Q: What does DFT-HSE06 give for tetragonal PdY2RaO5 (#127)?
A: The computed energy band gap is 3.80 eV.

Q: What does DFT (LDA) give for monoclinic Al4Ca2SeS7 (#6)?
A: The computed energy band gap is 3.32 eV.

Task: estimate the MS-B86bl result for tetragonal CuAuSrGe2 (#119) (+2.25% biaxial strain parallel to (001)).
Answer: computed energy band gap 0.00 eV

Task: estimate the DFT-HSE06 result for monoclinic HAsO3 (metaarsenic acid) (#14).
Answer: computed energy band gap 5.76 eV

Q: What does DFT-HSE06 give for SrCoIrO6 (P312)?
A: The computed energy band gap is 0.88 eV.

Task: estimate the DFT-HSE06 result for Cu3RuO6 (R-3).
Answer: computed energy band gap 0.00 eV

Q: What does r2SCAN+U give for monoclinic V3MnO8 (#8)?
A: The computed energy band gap is 0.00 eV.

Task: estimate the DFT-HSE06 result for tetragonal SnRuIrTi (#119).
Answer: computed energy band gap 0.00 eV

Q: What does DFT-HSE06 give for rhombohedral Al2TlCsCl8 (#148)?
A: The computed energy band gap is 5.93 eV.

Q: What does PBE0+SOC give for rhombohedral Ga7Sb5As2 (#160)?
A: The computed energy band gap is 0.53 eV.

Task: estimate the DFT-HSE06 result for trigonal AlCaNaCl6 (#149).
Answer: computed energy band gap 5.93 eV

Q: What does DFT-HSE06 give for trigonal AgNbAs2O8 (#164)?
A: The computed energy band gap is 3.89 eV.

Q: What does r2SCAN+U give for MgCo2Mn2O8 (Imm2)?
A: The computed energy band gap is 2.00 eV.

Q: What does r2SCANh give for orthorhombic PtK2As2 (#63)?
A: The computed energy band gap is 1.07 eV.

Task: estimate the DD-r2SCANH result for scheelite-type LLF.
Answer: computed energy band gap 13.16 eV
Experimentally, it has a band gap of 11.0 eV (scheelite).

Task: estimate the DFT-HSE06 result for rhombohedral MoZnN2 (#160).
Answer: computed energy band gap 1.13 eV

Task: estimate the GW (G₀W₀@r2SCAN) result for orthorhombic YPS (#62).
Answer: computed energy band gap 0.95 eV

Task: estimate the r2SCANh result for monoclinic IrAl8In6TlO24 (#10).
Answer: computed energy band gap 1.92 eV

Q: What does DFT-HSE06 give for trigonal PbNa2S2 (#164)?
A: The computed energy band gap is 2.40 eV.

Q: What does r2SCAN+rVV10 give for rhombohedral YCaSeS (11-20) (#160) (t_film = 5.9 Å)?
A: The computed energy band gap is 0.00 eV.

Q: What does r2SCAN+U give for trigonal Cr2Ga4O9 (#165)?
A: The computed energy band gap is 3.54 eV.

Task: estimate the CAM-B3LYP result for orthorhombic TaCa2RbO5 (#71).
Answer: computed energy band gap 7.99 eV

Q: What does DFT-HSE06 give for orthorhombic PdCuAsS2 (#36)?
A: The computed energy band gap is 0.00 eV.

Q: What does DFT-r2SCAN give for defect chalcopyrite cadmium thiogallate?
A: The computed energy band gap is 2.71 eV.
Experimentally, it has a band gap of 3.44 eV.

Q: What does DFT-HSE06 give for rhombohedral PbK2GeBr6 (#146)?
A: The computed energy band gap is 2.38 eV.

Task: estimate the DFT-HSE06 result for LaZrP2 (R-3m).
Answer: computed energy band gap 0.00 eV

Task: estimate the DFT-HSE06 result for rhombohedral LN (#161).
Answer: computed energy band gap 5.03 eV
Experimentally, LiNbO3 (R3c) has a band gap of 4.0 eV (approximate value).

Q: What does r2SCAN+rVV10 give for tetragonal AuCo2Zr2 (#127)?
A: The computed energy band gap is 0.00 eV.

Q: What does evGW@r2SCAN give for tetragonal BiTaO4 (bismuth tantalate) (#88)?
A: The computed energy band gap is 4.90 eV.
In the lab, BiTaO4 (phase not stated) shows a band gap of 2.7 eV.

Task: estimate the DFT-HSE06 result for tetragonal In3CuP2Te2 (#115).
Answer: computed energy band gap 0.75 eV

Task: estimate the DFT-PBEsol result for a film with its surfaces parallel to the (110) planes of Pd2ZrLa (thickness ≈ 7 Å, indices referred to the ordered cell, Sc substituted for the outermost La).
Answer: computed energy band gap 0.00 eV

Q: What does DFT-HSE06 give for Bi2CoAlO6 (R3)?
A: The computed energy band gap is 3.12 eV.